CaC4 (R-3m) by r2SCAN+rVV10 → density 2.27 g/cm³, energy above competing phases 23 meV/atom, cohesive energy 6.68 eV/atom, states at Fermi level 0.24 per eV per atom
AlI5 (P63/mcm) by r²SCAN → least plasma energy over polarisations 0.63 eV, share of sunlight that a flat surface absorbs 68 %, plasmonic quality −ε1/ε2 at 633 nm 0.00, reflectance at 633 nm 37 %, transmittance of daylight through a film 10 nm thick 92 %
NiPS (Pmn21) by r²SCAN → volume 14.6 Å³ per atom [experiment: NiPS (P213): volume = 14.16 Å³/atom (diffraction)]
CaY3 (Pm-3m) by r²SCAN → net moment 0.00 μB per atom
K2AgNiF6 (Fm-3m) by r²SCAN → largest atomic moment 1.33 μB, magnetisation 0.08 T, size of the spin polarisation at Fermi level 100 %, lead of parallel spins over the best other order 59 meV per magnetic atom
GeTe (Pmn21) by r²SCAN → computed Kane energy of the transition across the least direct gap 6.10 eV, computed height of the onset of absorption above the band gap 0.19 eV
orthorhombic BaGeO3 by HSE06 → computed least direct gap 5.58 eV, density 4.98 g/cm³ [experiment: BaGeO3 (hexagonal): density = 4.73 g/cm³]
Cs3Nb2Cl15 (P321) by HSE06 → computed band gap 2.43 eV
HfTaCN (P4/mmm), on the lattice of TiTaCN by PBE → density of states within about 0.2 eV of the Fermi level 0.278 states/eV per atom, mean Fermi velocity 9.887 10⁵ m/s
double perovskite Ba2MgOsO6 by r²SCAN → energy to give off O2 5.08 eV per molecule, mass that the first step gives off as O2 8.2 %
TaS2Cl2 (P-1), gap: HSE06 by the Bethe-Salpeter equation (on r2SCAN's bands) → binding energy of the lowest singlet exciton by the Bethe-Salpeter equation 0.864 eV, height of the lowest singlet exciton above the lowest triplet 169.2 meV
BeHF (Pmna) by r2SCAN+rVV10 → energy of formation -1.73 eV per atom
KNi5Sb2 (R-3m) by r2SCAN+rVV10 → computed band gap 0.00 eV
β-cristobalite SiO2 (I-42d) by PBEsol → mean electron mass 0.55 electron masses [experiment: SiO2 (amorphous): electron mass = 0.5 m_e (film, tunnelling effective mass, thermally grown thin oxide, Fowler-Nordheim tunnelling)]
rocksalt BaSe (Fm-3m), -1% uniaxial strain along [110] by TASK → hole mass (harmonic mean over directions) 0.563 m_e
Lu2ZrO4Te (P4/mmm) by r²SCAN → volume 15.2 Å³ per atom